First-principles data

Calculations on a (10-11)-oriented Mg3In surface in P63/mmc, No. 194 (MgIn termination above 2 Mg) with r2SCAN meta-GGA yield a WF of 3.9 eV.
Calculations on RbCO3 in C2/c with r2SCAN meta-GGA yield a formation enthalpy of -1.5 eV per atom.
Calculations on Tl2SrZnF6 in C2/m, No. 12 with r2SCAN meta-GGA yield an effective electron mass along a* of 0.30 mₑ, an effective electron mass in the b direction of 0.72 mₑ and an electron mass parallel to the c-axis of 0.76 mₑ.
With r2SCAN with HSE06 band edges, we obtain for O vacancy in Pb6B10O21 in P-1 (site 2i at 0.35 0.42 0.2, in the growth that favours it most) (remark: further charges may be stable) a formation energy (EF = Eg/2) of 1.56 eV.
With r2SCAN + SOC, we obtain for K2TeI2Cl4 in I4/m, No. 87 a spin-splitting energy ΔE (VB) of 0.00 meV, a valence-band spin-splitting strength αv of 0.00 eV Å, a conduction-electron spin splitting of 0.00 meV and a spin-splitting parameter α of the conduction band of 0.00 eV Å.
Calculations on Sr2ErRuO6 in P21/c, No. 14 with r2SCAN meta-GGA (remark: 4f levels left out) yield a ΔE_hull of 0.0 meV/atom, a density of 6.64 g/cm3 and a net magnetic moment excluding 4f moments of 0.00 μB per formula unit.
Calculations on La3In7 in Cmmm, No. 65 with r2SCAN meta-GGA yield a σ_abs/V for a small spherical nanoparticle in water at λ = 400–700 nm of 17 μm²/μm³ and a σ_abs/V for a small spherical nanoparticle in water at λ = 700–1350 nm of 3.3 μm²/μm³.
With r2SCAN + SOC, we obtain for electrons in Cu2O in Fd-3m (remark: The undoped crystal's own electrons and holes change the coefficient by 10 μV/K or more up to 10¹⁸ per cm³ at 900 K, and the second set's often at heavier doping and lower temperature too. Those values hang on the gap, and on giving electrons and holes the same relaxation time. r2SCAN usually makes a gap too narrow. HSE06 gives these bands a gap of 2.55 eV) a peak relaxation-time-normalized power factor at 300 K of 4.3 ×10¹⁰ W/(m K² s), a peak relaxation-time-normalized power factor at 600 K of 12 ×10¹⁰ W/(m K² s) and a peak relaxation-time-normalized power factor at 900 K of 22 ×10¹⁰ W/(m K² s).
With r2SCAN + SOC, we obtain for conduction-band electrons in β-GaS in P63/mmc, No. 194 a peak relaxation-time-normalized power factor at 300 K of 28 ×10¹⁰ W/(m K² s), a peak relaxation-time-normalized power factor at 600 K of 55 ×10¹⁰ W/(m K² s) and a peak relaxation-time-normalized power factor at 900 K of 81 ×10¹⁰ W/(m K² s).
Calculations on Ba6Pd2Cu in C2/m, No. 12 with r2SCAN+rVV10 yield an energy of exfoliation of 32.4 meV/Å^2, an exfoliation energy per atom of 199 meV/atom, a monolayer DOS at EF of 0.87 per eV per atom, a work function of the layer of 2.52 eV and a single-layer total magnetization of 0.80 μB per formula unit.
Calculations on hole carriers in InAl2Sb3 in Cc, No. 9 with r2SCAN + SOC (remark: The undoped crystal's own electrons and holes change the coefficient by 10 μV/K or more up to 10¹⁸ per cm³ at 900 K, and the second set's often at heavier doping and lower temperature too. Those values hang on the gap, and on giving electrons and holes the same relaxation time. r2SCAN usually makes a gap too narrow. HSE06 gives these bands a gap of 1.39 eV) yield a Seebeck coefficient at 600 K and a carrier concentration of 1e+18 cm⁻³ of 525 μV/K, a Seebeck coefficient at 600 K and a carrier concentration of 1e+19 cm⁻³ of 329 μV/K, a Seebeck coefficient at 600 K and a carrier concentration of 1e+20 cm⁻³ of 154 μV/K and a Seebeck coefficient at 600 K and a carrier concentration of 1e+21 cm⁻³ of 57 μV/K.
Experiment gives bulk ZnTe (F-43m) a band gap of 2.39 eV (2 K). With HISS, we obtain for a (11-20)-oriented ZnTe surface in P6422, No. 181 (9.2 Å thick layer) a theoretical Eg of 1.5 eV.